Calculated properties

| Compound | Symmetry | System | Theory | Remark | Result | experiment |
|---|---|---|---|---|---|---|
| RuW2Ta2 | Fmmm | - | HSE | - | calculated band gap 0.00 eV | - |
| rhombohedral perovskite AlBiO3 | - | vacancy on the bismuth sublattice | r2SCAN with HSE06 band edges | - | transition level above valence band (-2/-3) 0.72 eV; transition level below conduction band (-2/-3) 3.42 eV | - |
| Bi2WO4(TeO3)2 | C2/c | - | r2SCAN+rVV10 | - | field gradient Vzz (Te) -50.0 ×10²¹ V/m²; field gradient's asymmetry (Te) 0.04 | - |
| MgMoN2 | R3m | - | r²SCAN | - | volume 9.7 Å³/atom | MgMoN2 (P63/mmc): volume = 9.68 Å³/atom (298 K, diffraction) |
| VNb5 | C2/m | (100) surface, film thickness 14.5 Å | GGA-PBEsol | - | calculated band gap 0.00 eV | - |
| MoTa3 | P21/m | - | r²SCAN | - | interband ε2 (0.5 eV) 112; interband ε2 (0.75 eV) 56; interband ε2 (1 eV) 40; interband ε2 (1.25 eV) 25; interband ε2 (1.5 eV) 17; interband ε2 (2 eV) 18 | - |
| LaCuS2 | P21/c | Zr on La's site | r2SCAN with HSE06 band edges | further charges may be stable | unpaired electrons (charge +1) 0.00; unpaired electrons (charge 0) 1 | - |
| GaCuI4 | I-4 | pressure: 0.5 GPa | HSE | - | calculated smallest direct gap 3.127 eV | - |
| AuP2 | Cmmm | - | r²SCAN | - | unscreened plasma energy of free electrons 6.16 eV; least unscreened plasma energy over polarisations 4.17 eV; lowest plasmon 16.77 eV; plasmonic quality −ε1/ε2 at 633 nm 0.14; sunlight absorbed by an opaque piece 46 %; daylight through a 10 nm film 43 % | - |
| P-4m2 AlInAs2(001) [zincblende (100)] on F-43m CdSe(100), fit 4 | - | - | r2SCAN+rVV10 | - | shortest distance across 2.55 Å | - |
| Pd3IrLa6 | P21/c | - | r²SCAN | - | nearest neighbours (La–Ir) 2.79 Å; nearest neighbours (La–Pd) 2.89 Å | - |
| C6H9NO3 | Pca21 | - | HSE | - | calculated least direct gap 6.23 eV; calculated band gap with spin-orbit coupling 6.20 eV | - |
| PdCuS2 | Pmna | - | r²SCAN | - | density 5.30 g/cm³; energy above competing phases 35 meV/atom; cohesive energy 3.82 eV/atom; states at Fermi level 0.29 per eV per atom | - |
| CuRb5Sb2 | R-3m | - | r2SCAN+rVV10 | - | energy above hull 1 meV/atom; cohesive energy 2.20 eV/atom; density 3.93 g/cm³; formation energy with spin-orbit coupling -0.463 eV/atom | - |
| alpha-elemental bismuth | - | - | r2SCAN+rVV10 | metallic, and in good metals electrons carry most of the heat | bulk over shear modulus 2.02; longitudinal sound speed 2.43 km/s; transverse sound speed 1.33 km/s; mean sound speed 1.48 km/s; Debye temperature 134 K; minimum lattice thermal conductivity 0.26 W/(m K) | longitudinal speed of sound = 2.18 km/s (polycrystal, 293 K), transverse speed of sound = 1.1 km/s (293 K, isotropic solid), Debye temperature = 120 K (approximate value) |
| Al3PAs2 | I-4m2 | pressure: 1 GPa | r²SCAN | - | calculated band gap 1.78 eV | - |
| germanium(IV) selenide | I-42d | under biaxial strain of +3% in the (110) plane | GGA-PBEsol | - | energy relative to the unstrained cell 5.326 meV/atom; mean in-plane stress, positive in tension 1.052 GPa | - |
| GaMn2Nb | Fm-3m | using the MoMn2Ga cell parameters | r2SCAN+rVV10 | - | magnetic moment 1.30 μB/atom | - |
| Nb5BaO8 | P4/m | - | r²SCAN | - | bulk modulus 187 GPa | - |
| Be4SiP4 | P63mc | - | r²SCAN | - | density 2.36 g/cm³; energy above competing phases 124 meV/atom; cohesive energy 3.97 eV/atom | - |
| RuBaPF | P4/nmm | - | r²SCAN | - | volume 19.5 Å³/atom | - |
| Al2Fe8Ge | C2/m | (010) surface | r²SCAN | - | surface energy 2.05 J/m2 | - |
| InAgPdCo | Pmmm | - | AM05+SOC | - | magnetic moment 0.30 μB/atom | - |
| monolayer ZrS2 on HfTe2 | - | - | r2SCAN+rVV10 | - | unrelaxed work of separation 0.238 J/m²; spacing 3.455 Å; work function of the contact 4.891 eV; change of vacuum level on adding the sheet 0.432 eV | - |